First-principles data

[revPBE0] CsRbTe3 in Cc, Sb substituting for Te (5-fold site), 1 in 18 (remark: doubtful): theoretical widest gap in the density of states around EF = 1.497 eV, theoretical gap between the highest occupied and lowest unoccupied levels = 1.497 eV
[r²SCAN+rVV10] ScOI in C2/m: B/G = 1.80, longitudinal wave velocity = 3.71 km s⁻¹, transverse sound velocity = 2.10 km s⁻¹, average sound velocity = 2.33 km s⁻¹, Debye temperature TD = 247 K, κ_min = 0.56 W/mK
[rVV10] PtTaSe3Te in Cm, -2.4% biaxial strain in the (100) plane: lowest ω_opt(Γ) (< 0 if imaginary) = 68.93 cm⁻¹
[HSE06] cubic Y2O3 in Ia-3, O vacancy: net magnetic moment of the defect with charge +2 = 0 μ_B, net magnetic moment of the defect with charge +1 = 1 μ_B, net magnetic moment of the defect with charge 0 = 0 μ_B, net magnetic moment of the defect with charge -1 = 1 μ_B
[r²SCAN+rVV10] TaMn2Se6 in C2/m: on-site magnetic moment m_Mn = 3.47 μ_B, on-site magnetic moment m_Ta = 0.19 μ_B
[r2SCAN] L10 AuCu in P4/mmm, Ge substituting for Au, 6.25% Ge: lattice parameter along the a axis = 2.890 Å, unit-cell parameter c = 3.469 Å, average distance from the impurity site to the 12 nearest atoms = 2.716 Å, ΔV_atom/V_atom = -0.271 %
[r²SCAN+U] Sr3PuO6 in R-3: closest Pu–O contact distance = 2.07 Å, closest Sr–O contact distance = 2.46 Å
[r2SCAN] Al4GaAg3Ca2 in P-4m2: 3p-projected electron count per Al site in the occupied bands = 2.6, centre of gravity of the occupied Al 3p states with respect to the Fermi energy = -2.70 eV
[r²SCAN+rVV10] Sr2(C2HO4)2(C2O4)·2H2O in P2_1/c: theoretical energy gap = 3.2 eV
[PBEsol] AlCuAu2 in Pmm2, (111) facet: surface energy = 1.1 J m-2
[r²SCAN+rVV10] AlTeI in C2/m: closest Al–I contact distance = 2.49 Å, closest Al–Te contact distance = 2.67 Å
[r2SCAN] Sr2PO3N in Pnma: C11 = 175 GPa, C12 = 50.8 GPa, C13 = 50.8 GPa, C22 = 141 GPa, C23 = 57.7 GPa, C33 = 164 GPa
[LDA] HfZrSnS6 in Cm: directional harmonic mean hole mass ⟨1/mh*⟩⁻¹ = 0.600 m_e
[PBEsol] Al2BaO4 in C2: lowest ω_opt(Γ) (< 0 if imaginary) = 42.70 cm⁻¹, direction-averaged optical dielectric constant = 3.073, directionally averaged long-wavelength refractive index = 1.753 [experiment: Al2BaO4 (P63): refractive index 1.683 (at 589 nm)]
[r²SCAN+U shifted to the HSE06 gap] KNiAsO4·H2O in Pmn21: long-wavelength refractive index = 1.70, ε∞ = 2.88, 589 nm refractive index = 1.72, long-wavelength birefringence = 0.031, birefringence (λ = 589 nm) = 0.033, Vd = 48
[r2SCAN] TeO3 in P6322: conduction-band density-of-states effective mass = 0.24 m_e, 300 K effective density of conduction-band states NC = 2.9e+18 per cm³, effective mass of a hole (m*h) = 3.8 m_e, mh* (DOS) = 7.9 m_e, hole effective density of states (Nv) at room temperature = 5.5e+20 per cm³, energy separation between the two highest valence bands = 0.00 eV
[r2SCAN] Ni4GeB in C2/c (remark: elastically unstable): C11 = 331 GPa, C12 = 130 GPa, C13 = 149 GPa, C22 = 263 GPa, C23 = 161 GPa, C33 = 312 GPa
[PET-OMat-S (machine-learned potential)] MnTiSr2Se6 in P-3m1: atomic volume = 25 Å3/atom
[r2SCAN] CaSr4O5 in I4/m, (001) facet, top layer CaSr4O5, then CaSr4O5, from the bulk band edges: VBM depth below vacuum = 4.0 eV
[r²SCAN + SOC] AlCaLiN2 in P2_1/c, electron transport: maximum PF/τ at room temperature = 16 ×10¹⁰ W/(m K² s), maximum PF/τ at 600 K = 42 ×10¹⁰ W/(m K² s), maximum PF/τ at 900 K = 66 ×10¹⁰ W/(m K² s)
[r²SCAN+rVV10 and r²SCAN] wurtzite MgTe in P6_3mc: most intense Raman peak = 238 cm⁻¹, area percentage of the strongest Raman peak = 63, scattering efficiency of the strongest Raman-active phonon = 16 ×10⁻⁹ per cm per sr, Raman efficiency summed over all modes = 26 ×10⁻⁹ per cm per sr, average electronic dielectric constant = 4.96
[RPBE] rock-salt KBr: sound velocity, longitudinal = 2.83 km s⁻¹, shear sound velocity = 1.64 km s⁻¹, Debye temperature TD = 155 K [experiment: longitudinal speed of sound 3.075 km/s (isotropic speed), transverse speed of sound 1.685 km/s (NaCl structure, polycrystal, derived from elastic constants and density, VRH average), Debye temperature 180 K (calorimetric, Debye fit near T = 0.3 theta)]
[r²SCAN+rVV10] Cd0.875Cr0.125Se in P6_3mc, random substitutional alloy: formation energy = -0.7 eV/atom
[PBEsol] AlFeMn in P4/nmm: near-Fermi-level density of states (DOS, window half-width ≈ 0.4 eV) = 1.031 states/eV per atom, spin polarization near EF = 23.72 %, Hill-averaged shear modulus GH = 110.2 GPa, Young's modulus E in the Hill approximation = 273.0 GPa, second-order elastic constant C11 = 283.4 GPa, second-order elastic constant C12 = 83.02 GPa
[SevenNet-0 (machine-learned potential)] TlInF6 in R-3: second-order elastic constant C44 = 26.97 GPa, Poisson's ratio (Voigt–Reuss–Hill average) = 0.180, speed of sound (longitudinal, polycrystalline) = 2.709 km s⁻¹, isotropic aggregate VS = 1.693 km s⁻¹, Debye temperature derived from elastic moduli = 217.5 K
[r2SCAN] Sn2SrF11 in Cmmm: 5s-projected electron count per Sn site in the occupied bands = 0.5, VBM-referenced center of mass of the occupied Sn 5s partial DOS = -5.71 eV, 5p-projected electron count per Sn site in the occupied bands = 0.6, VBM-referenced center of mass of the occupied Sn 5p partial DOS = -3.16 eV, 2p-projected electron count per F site in the occupied bands = 5.6, VBM-referenced center of mass of the occupied F 2p partial DOS = -1.53 eV
[PBEsol] NiCdC2O6 in R-3: Hill-averaged shear modulus GH = 50.01 GPa, Young's modulus E in the Hill approximation = 132.0 GPa, second-order elastic constant C11 = 241.7 GPa, second-order elastic constant C12 = 104.0 GPa, second-order elastic constant C13 = 85.19 GPa, second-order elastic constant C33 = 130.6 GPa
[B1WC] GaInN2 in P3m1: theoretical energy gap = 1.5 eV [experiment: In0.5Ga0.5N (alloy, wurtzite, P63mc): band gap 1.75 eV (film, 295 K, optical absorption)]
[r²SCAN+rVV10] F-43m InSb(111)A on P21 Te2O5(100): work of separation per unit area = 1.82 J m-2, shortest distance across the interface = 1.95 Å, interface dipole = -3.11 eV
[PBEsol] Na2LiTaO4 in Cm: formation energy = -2.3 eV/atom
[TPSS] RuTi2B2 in P4/mbm: atomic volume = 11 Å3/atom
[r2SCAN] Sc2Si9B36C in Cm: shear modulus = 139 GPa, Young's modulus of elasticity = 329 GPa, Poisson's ratio ν = 0.18, density = 2.59 g/cm3, bulk modulus = 173 GPa, AU = 0.26